TaMoC₂ (P-6m2, No. 187), +4.5% shear strain between [0001] and [11-20] by DFT (PBEsol) -> average DOS within approximately ±0.2 eV of the Fermi level 0.506 states/eV per atom, average electron speed at the Fermi level 3.744 10⁵ m/s, strain-induced change in total energy 11.83 meV/atom, shear stress component 7.708 GPa
1T-niobium ditelluride, -1% uniaxial strain along [1-100] by rVV10 -> average DOS within approximately ±0.2 eV of the Fermi level 0.717 states/eV per atom, average electron speed at the Fermi level 4.122 10⁵ m/s, strain-induced change in total energy 0.678 meV/atom, longitudinal stress in uniaxial tension (+) or compression (−) -0.815 GPa
PdAg₈ (I4/mmm, No. 139) by DFT-LDA -> average DOS within approximately ±0.2 eV of the Fermi level 0.255 states/eV per atom
Ti₃Cu₄ (I4/mmm, No. 139), -1% biaxial strain in the (001) plane by DFT (PBEsol) -> average DOS within approximately ±0.2 eV of the Fermi level 0.528 states/eV per atom, DOS spin polarization near EF 2.09 %, largest local spin magnetic moment μ_spin 0.265 μB, strain-induced change in total energy 1.870 meV/atom, ⟨σ∥⟩ (tension positive) -2.141 GPa [experiment: unstrained Ti3Cu4 (I4/mmm): ordered moment = 0.17 μB (single crystal, for Ti, 5 K, single-crystal neutron diffraction)]
ScTi₂PtN (I4/mcm, No. 140) by MS0 (remark: doubtful: the average over energy may be far from the value at the Fermi level itself, and can even change the other way) -> average DOS within approximately ±0.2 eV of the Fermi level 0.363 states/eV per atom
CaAgGa₃ (I4mm, No. 107) by r2SCAN meta-GGA -> average DOS within approximately ±0.2 eV of the Fermi level 0.322 states/eV per atom
NiCuSn₂ (11-20) surface (P-3m1, No. 164), 8.0 Å film by r²SCAN+rVV10 -> average DOS within approximately ±0.2 eV of the Fermi level 0.610 states/eV per atom
YPd₂ZnGa₂ (11-20) surface (P-3m1, No. 164), 8.5 Å film by r²SCAN+SOC (remark: doubtful) -> average DOS within approximately ±0.2 eV of the Fermi level 0.446 states/eV per atom
Ta₂Nb₂Ru (110) surface (I4/mmm, No. 139), 4.5 Å film by HSE06 hybrid DFT -> average DOS within approximately ±0.2 eV of the Fermi level 0.894 states/eV per atom
Au₄Al₃ (I4/mmm, No. 139) by optB88-vdW -> average DOS within approximately ±0.2 eV of the Fermi level 0.220 states/eV per atom
Ti4N (Pm-3m), on the lattice of Zr4N by DFT (PBEsol) -> average DOS within approximately ±0.2 eV of the Fermi level 1.389 states/eV per atom, largest local spin magnetic moment μ_spin 0.000 μB
Sc₂Pd₃Ag (P4mm, No. 99), +2% biaxial strain in the (001) plane, other dimensions held by HLE17 -> average DOS within approximately ±0.2 eV of the Fermi level 0.603 states/eV per atom
Fe₇Pd (Im-3m, No. 229) by DFT (PBEsol) -> average DOS within approximately ±0.2 eV of the Fermi level 0.808 states/eV per atom, DOS spin polarization near EF -25.39 %, Voigt–Reuss–Hill shear modulus 84.79 GPa, polycrystalline Young's modulus (Hill) 221.0 GPa, elastic constant C11 253.5 GPa, elastic constant C12 153.8 GPa
iron monoboride (P-6m2, No. 187), +2.25% biaxial strain in the (11-20) plane, other dimensions held by HSE06 hybrid DFT -> average DOS within approximately ±0.2 eV of the Fermi level 0.284 states/eV per atom, average electron speed at the Fermi level 5.509 10⁵ m/s, strain-induced change in total energy 19.73 meV/atom, ⟨σ∥⟩ (tension positive) 17.07 GPa
dihafnium nitride (P-3m1, No. 164) by TM -> average DOS within approximately ±0.2 eV of the Fermi level 0.775 states/eV per atom, average electron speed at the Fermi level 3.122 10⁵ m/s
MgYScPt₂ (I-4m2, No. 119), +0.5% biaxial strain in the (001) plane by r2SCAN meta-GGA -> average DOS within approximately ±0.2 eV of the Fermi level 0.678 states/eV per atom, strain-induced change in total energy 0.424 meV/atom, ⟨σ∥⟩ (tension positive) 0.620 GPa
Ti₂Pt₃ (Immm, No. 71) by SCAN+rVV10 -> average DOS within approximately ±0.2 eV of the Fermi level 0.775 states/eV per atom
Y₃RuPb₃Ge₂ (P-62m, No. 189), on the lattice of Y3RuGa3Ge2 by r2SCAN meta-GGA (remark: doubtful) -> average DOS within approximately ±0.2 eV of the Fermi level 0.416 states/eV per atom